Crystal, Symmetry, System, Theory, Remark, Result, experimental value
VSbO5, P4/nmm, -, HSE06+D3, doubtful: two programs disagree under rVV10, theoretical bandgap 3.3 eV, -
rhombohedral LaAgPoS, "R-3m, No. 166", -, HSE06, -, theoretical bandgap 1.9 eV, -
monoclinic CsKInCl3, "C2/m, No. 12", -, r2SCAN+rVV10, -, number of electrons in occupied 5p states per Cs atom 6.0; occupied Cs 5p band centre relative to the VBM -8.31 eV; number of electrons in occupied 3p states per K atom 6.0; occupied K 3p band centre relative to the VBM -13.56 eV; number of electrons in occupied 5s states per In atom 1.7; occupied In 5s band centre relative to the VBM -3.03 eV, -
MnPd6Pt5, Cmmm, -, r2SCAN, -, number of electrons in occupied 3d states per Mn atom 5.4; E_F-referenced center of mass of the occupied Mn 3d partial DOS -2.75 eV; number of electrons in occupied 4d states per Pd atom 9.3; E_F-referenced center of mass of the occupied Pd 4d partial DOS -2.78 eV; number of electrons in occupied 5d states per Pt atom 9.0; E_F-referenced center of mass of the occupied Pt 5d partial DOS -3.01 eV, -
1L-SnS2/1L-CdPSe3, -, -, r2SCAN+rVV10, -, E_b 12.26 meV Å⁻²; interlayer distance 3.496 Å; interface dipole 0.034 eV, -
trigonal Cu2ScInO4, "P-3m1, No. 164", -, r2SCAN, -, static dielectric constant ε_0 10, -
orthorhombic rubidium thiocyanate (RbSCN), "Pnma, No. 62", -, r2SCAN+rVV10 shifted to the HSE06 gap, -, energy at which direct absorption first reaches 1 per micrometre 5.70 eV; theoretical absorption onset relative to the band gap 0.51 eV; energy at which direct absorption first reaches 10 per micrometre 6.03 eV; optical absorption coefficient for vertical transitions at a wavelength of 589 nm 0.00 per μm; photovoltaic efficiency limit of a 0.5 μm film from direct optical transitions 0.0 %, -
NaCl-type thulium monophosphide, -, free carriers (electrons), HSE06, -, largest ratio of power factor to scattering time at 300 K 2.9 ×10¹⁰ W/(m K² s); largest ratio of power factor to scattering time at 600 K 10 ×10¹⁰ W/(m K² s); largest ratio of power factor to scattering time at 900 K 21 ×10¹⁰ W/(m K² s), -
tetragonal Hf4ZrN4, "I4/m, No. 87", -1% biaxial strain in the (001) plane, PBEsol, "doubtful: the average over energy may be far from the value at the Fermi level itself, and can even change the other way", DOS within ~0.2 eV of E_F 0.431 states/eV per atom, -
ZrNb3Mn8, Cm, (11-1) surface, r2SCAN, -, surface energy 2.3 J/m², -
monoclinic Cs2CdGeSe4, "C2/c, No. 15", -, r2SCAN+rVV10, -, volume 34 Å3/atom, -
film of Ag3Sn (001) (Pmmn) on TaN (100) (Fm-3m), -, -, r2SCAN+rVV10, -, separation work 1.42 J/m²; shortest interatomic distance across the interface 2.88 Å; Φ(Ag3Sn) − Φ(TaN) 1.41 eV, -
tetragonal Rb2CrSnBr6, "I4/mmm, No. 139", -, r2SCAN+U+rVV10, -, total magnetic moment per atom 0.0 μ_B/atom, -
rhombohedral In4Al4NAs7, "R3m, No. 160", at 3 GPa, HISS, -, theoretical E_g^dir 0.376 eV, -
crystalline Mo3AlN4 on amorphous ZrO2, -, -, r2SCAN, a learned potential made the glass, work function of the separated electrode 3.363 eV; unrelaxed interfacial separation energy per unit area 2.524 J/m², -
monoclinic Y4AsSb2Se, "P2/m, No. 10", -, PBEsol, -, lowest zone-center optical phonon frequency (negative if imaginary) 73.78 cm⁻¹, -
Sr2MgGeN, P21/m, -, PET-OMat-S (machine-learned potential), -, heat of formation -0.5 eV per atom, -
ZrTaCoSi2, F222, -, MACE-MPA-0 (machine-learned potential), -, volume 16 Å3/atom, -
Cu3NbS4 (100) (P-43m)/BaTiO3 (100) (Amm2) interface, -, -, r2SCAN+rVV10 with HSE06 band edges, -, valence band offset E_v(Cu3NbS4) − E_v(BaTiO3) 1.09 eV; conduction band offset E_c(Cu3NbS4) − E_c(BaTiO3) 0.15 eV, -
orthorhombic Mg4Sn, "Imma, No. 74", -, r2SCAN, -, Sn-5s N(E_F) per eV per Sn atom 0.033; Sn-5p N(E_F) per eV per Sn atom 0.28, -
elpasolite Cs2NaGdF6, -, -, r2SCAN, -, local magnetic moment on Gd 6.83 Bohr magnetons, -
monoclinic Rb2SrThS4, "P2/m, No. 10", "strontium antisite on the rubidium site (Sr_Rb), site 1e at 0.5 0.5 0, in the growth that favours it most", r2SCAN+rVV10 with HSE06 band edges, further charges may be stable, formation energy in the +1 charge state with the Fermi level at the valence band maximum -2.57 eV; formation energy in the 0 charge state with the Fermi level at the valence band maximum 0.37 eV, -
monoclinic C2H6ClN3OS, "P2_1/c, No. 14", -, r2SCAN+rVV10, -, number of electrons in occupied 2p states per N atom 3.6; occupied N 2p band centre relative to the VBM -5.66 eV; number of electrons in occupied 3p states per S atom 3.8; occupied S 3p band centre relative to the VBM -3.78 eV; number of electrons in occupied 3p states per Cl atom 5.7; occupied Cl 3p band centre relative to the VBM -0.97 eV, -
MgV2O6, C2/c, -, r2SCAN, -, hole polaron coupling constant (Froehlich alpha) 3.60; binding energy of the hole polaron 315 meV; average longitudinal optical (LO) phonon energy 81 meV, -
monoclinic Y8CoGa2, "C2/m, No. 12", -, r2SCAN, -, total magnetic moment per atom 0.0 μ_B/atom, -
monoclinic CaZnAs, "C2/m, No. 12", "(010)-oriented surface, 4.2 Å film", TM, -, surface ionization potential (IP) 3.1 eV, -
rhombohedral Cs4CeY3S8, "R-3m, No. 166", -, r2SCAN+rVV10, -, theoretical bandgap 0.5 eV, -
CaMgSi, P4/nmm, -, HSE06, -, theoretical smallest direct gap 0.47 eV; theoretical fundamental gap including spin–orbit effects 0.45 eV; theoretical minimum direct band gap with spin-orbit coupling 0.45 eV, CaMgSi (Pnma): band gap 0.26 eV (photoemission)
monoclinic C13H19NO4, "P2_1, No. 4", -, r2SCAN+rVV10, -, K/G 1.87; longitudinal elastic wave velocity (v_l) 4.32 km/s; transverse sound velocity 2.41 km/s; average sound velocity 2.68 km/s; Debye characteristic temperature 401 K; minimum lattice thermal conductivity κ_min 1.3 W/(m K), -
orthorhombic In2B3As3Sb2, "Imm2, No. 44", at 16 GPa, PBEsol, "doubtful: the k-mesh, or the interpolation on it, may be too coarse; without LO-TO splitting", ω_max(Γ) 745 cm⁻¹, -
monoclinic Sn6PSe3S2, "C2/m, No. 12", -, r2SCAN+rVV10, -, volume 25 Å3/atom, -
rhombohedral LiRhCdSn, "R-3m, No. 166", (01-12)-oriented surface, RPBE, -, DFT (RPBE) adsorption energy for H* -0.18 eV, -